Calculated properties

compound & symmetry & case & experiment & functional & remark & result \\
\hline
Dy$_2$Co(SO$_4$)$_2$(TeO$_3$)$_2$ & P$\bar{1}$, no. 2 & - & - & r²SCAN+U & - & sizes of spin moments without 4f moments (with spin-orbit coupling, Co) 2.63 μB; net spin moment without 4f moments (with spin-orbit coupling) 3.00 μB per formula unit \\
Th$_2$OsSn & P2$_1$/m, no. 11 & - & - & r²SCAN+rVV10 & - & density 11.84 g/cm³; energy above competing phases -7 meV/atom; cohesive energy 6.71 eV/atom; states at Fermi level 0.74 per eV per atom \\
KYCdBr$_6$ & P$\bar{3}$1c, no. 163 & - & - & r²SCAN+rVV10 & - & field gradient Vzz (K) -0.183 ×10²¹ V/m²; field gradient's asymmetry (K) 0.00; quadrupole coupling size (K) 0.266 MHz; highest NQR line (K) 0.133 MHz; field gradient Vzz (Y) -0.045 ×10²¹ V/m²; field gradient's asymmetry (Y) 0.00 \\
Pd$_6$Ag$_2$BAs & R$\bar{3}$, no. 148 & - & - & r²SCAN & - & field gradient Vzz (Ag) -2.65 ×10²¹ V/m²; field gradient's asymmetry (Ag) 0.02; field gradient Vzz (B) -0.09 ×10²¹ V/m²; field gradient's asymmetry (B) 0.00; quadrupole coupling size (B) 0.087 MHz; highest NQR line (B) 0.043 MHz \\
ZnTe & - & - & shear modulus 23.4 GPa, Young's modulus 64 GPa (zincblende, isotropic polycrystal average), Poisson's ratio 0.3 (isotropic average of measured elastic constants), density 5.65 g/cm³, bulk modulus 51 GPa & r²SCAN+rVV10 & - & shear modulus 25.2 GPa; Young's modulus 65.1 GPa; Poisson ratio 0.29; density 5.70 g/cm³; hydrostatic bulk modulus 52.2 GPa; universal anisotropy index 0.71 \\
Ba$_3$CaTa$_2$O$_9$ & P$\bar{3}$m1, no. 164 & - & - & r²SCAN & - & distance to the next valence band 0.00 eV \\
K2YF5 & Pnma & electrons & - & r²SCAN + SOC & - & Seebeck coefficient at 600 K (doping 1e+18 per cm³) -507 μV/K; Seebeck coefficient at 600 K (doping 1e+19 per cm³) -311 μV/K; Seebeck coefficient at 600 K (doping 1e+20 per cm³) -135 μV/K \\
ThTeS & Pnma, no. 62 & - & - & r²SCAN+rVV10 & - & field gradient Vzz (Th) -6.30 ×10²¹ V/m²; field gradient's asymmetry (Th) 0.63; quadrupole coupling size (Th) 474 MHz; highest NQR line (Th) 133 MHz; field gradient Vzz (Te) -8.46 ×10²¹ V/m²; field gradient's asymmetry (Te) 0.16 \\
Pb$_5$Se$_4$Te & Immm, no. 71 & - & - & SCAN+rVV10 & doubtful: it includes the strain energy of another functional's geometry & energy of formation -0.51 eV per atom \\
CeNp3O8 & Cmmm & - & - & r²SCAN & - & energy of formation -3.70 eV per atom \\
Fe$_3$Pt & P4/mmm, no. 123 & - & - & SCAN & doubtful: it includes the strain energy of another functional's geometry & energy of formation -0.24 eV per atom \\
LaCuW2O8 & P-1 & - & - & r²SCAN & - & strongest infrared line 589 cm-1; strongest infrared line's intensity 1455 km/mol; total infrared intensity 10594 km/mol; highest polar longitudinal frequency 953 cm-1 \\